Simulation summary

According to PBEsol+DMFT, tetragonal TiCuSiP (space group #129) has an electronic heat capacity coefficient of 2.664 mJ/(mol K²). In the lab, YOs2 (P63/mmc) shows a Sommerfeld coefficient of 11.1 mJ/(mol K²) (from the heat capacity, on a polycrystal) and a formation enthalpy of -74.4 kJ/mol (powder, direct synthesis calorimetry at 1473 K). According to DFT (r2SCAN), C14 YOs2 (space group #194) has a formation energy relative to the convex hull of 0.0 meV atom⁻¹, an E_coh of 7.12 eV per atom, a Fermi-level density of states of 1.00 per eV per atom, a band value of the electronic specific heat coefficient of 7.11 mJ/(mol K²), a density of 14.54 g/cm3 and a formation energy with SOC of -0.357 eV per atom. At the DFT (r2SCAN) level, orthorhombic WAlB4 (space group #71) shows a formation energy relative to the convex hull of 113 meV atom⁻¹, an E_coh of 6.17 eV per atom, a Fermi-level density of states of 0.31 per eV per atom, a band value of the electronic specific heat coefficient of 4.38 mJ/(mol K²), a density of 8.22 g/cm3 and a formation energy with SOC of -0.101 eV per atom. At the DFT (r2SCAN) level, triclinic Ge2O3F2 (space group #2) shows a S_vib(50 K) of 3.5 J/(mol K), a S_vib(100 K) of 18.9 J/(mol K), a S_vib(200 K) of 65.8 J/(mol K), a S_vib(298 K) of 110.6 J/(mol K), a S_vib(600 K) of 212.1 J/(mol K) and a S_vib(1000 K) of 296.1 J/(mol K). According to DFT (r2SCAN), EuMoO4 (space group I41/a) has a S_vib(50 K) of 12.6 J/(mol K), a S_vib(100 K) of 42.6 J/(mol K), a S_vib(200 K) of 97.8 J/(mol K), a S_vib(298 K) of 141.0 J/(mol K), a S_vib(600 K) of 231.6 J/(mol K) and a S_vib(1000 K) of 304.2 J/(mol K). In experiments on Zr2CS (P63/mmc), the density is 6.2 g/cm³ (theoretical density from lattice parameters). At the DFT (r2SCAN) level, rhombohedral zirconium carbosulfide (Zr2CS) (space group #160) shows a formation energy relative to the convex hull of 23 meV atom⁻¹, an E_coh of 7.02 eV per atom, a Fermi-level density of states of 0.08 per eV per atom, a band value of the electronic specific heat coefficient of 0.72 mJ/(mol K²) and a density of 6.07 g/cm3. Measurements on SnWO4 (phase not stated) find a standard entropy of 151 J/(mol K) (298 K). According to DFT (r2SCAN), monoclinic tin tungstate (SnWO4) (space group #14) has a S_vib(50 K) of 17.4 J/(mol K), a S_vib(100 K) of 46.8 J/(mol K), a S_vib(200 K) of 100.2 J/(mol K), a S_vib(298 K) of 142.2 J/(mol K), a S_vib(600 K) of 232.2 J/(mol K) and a S_vib(1000 K) of 304.8 J/(mol K). At the r2SCAN+U+rVV10 level, trigonal cobalt(II) fluorosulfate (CoS2O6F2) (space group #147) shows an isochoric heat capacity C_V at T = 50 K of 40 J/(mol K), an isochoric heat capacity C_V at T = 100 K of 86 J/(mol K), an isochoric heat capacity C_V at T = 200 K of 143 J/(mol K), an isochoric heat capacity C_V at T = 298 K of 178 J/(mol K), an isochoric heat capacity C_V at T = 600 K of 234 J/(mol K) and an isochoric heat capacity C_V at T = 1000 K of 257 J/(mol K). According to PBEsol+DMFT, orthorhombic Co3Ir3Al5Ge (space group #35) has an electronic heat capacity coefficient of 24.46 mJ/(mol K²). At the DFT (r2SCAN) level, Ti2PtSi2 (space group C2/m) shows a formation energy relative to the convex hull of 86 meV atom⁻¹, an E_coh of 5.75 eV per atom, a Fermi-level density of states of 0.58 per eV per atom, a band value of the electronic specific heat coefficient of 6.85 mJ/(mol K²), a density of 7.63 g/cm3 and a formation energy with SOC of -0.868 eV per atom. At the DFT (r2SCAN) level, EuMoO4F (space group P21/c) shows a S_vib(50 K) of 14.0 J/(mol K), a S_vib(100 K) of 46.9 J/(mol K), a S_vib(200 K) of 109.9 J/(mol K), a S_vib(298 K) of 159.6 J/(mol K), a S_vib(600 K) of 264.6 J/(mol K) and a S_vib(1000 K) of 348.6 J/(mol K). At the DFT (r2SCAN) level, tetragonal CaSc3Se4 (space group #123) shows a formation energy relative to the convex hull of 69 meV atom⁻¹, an E_coh of 4.92 eV per atom, a Fermi-level density of states of 0.52 per eV per atom, a band value of the electronic specific heat coefficient of 9.84 mJ/(mol K²) and a density of 4.71 g/cm3. According to DFT (r2SCAN), monoclinic Y6ScAl2 (space group #12) has a formation energy relative to the convex hull of 58 meV atom⁻¹, an E_coh of 4.16 eV per atom, a Fermi-level density of states of 0.75 per eV per atom, a band value of the electronic specific heat coefficient of 15.84 mJ/(mol K²) and a density of 4.16 g/cm3. According to DFT (r2SCAN), orthorhombic Fe2Ga (space group #62) has a formation energy relative to the convex hull of 26 meV atom⁻¹, an E_coh of 4.15 eV per atom, a Fermi-level density of states of 0.41 per eV per atom, a band value of the electronic specific heat coefficient of 2.88 mJ/(mol K²) and a density of 8.08 g/cm3. At the PBEsol+DMFT level, Gd2CoAl4Si2 (space group I4/mmm) (+4.5% shear strain between [110] and [001]) shows an electronic heat capacity coefficient of 5.724 mJ/(mol K²). At the r2SCAN+U+rVV10, quasi-harmonic to first order, at constant pressure, with the electrons' part, if any level, triclinic Ni2SbAsO6 (space group #2) shows a heat capacity at constant pressure at 300 K (r2SCAN+U) of 194 J/(mol K).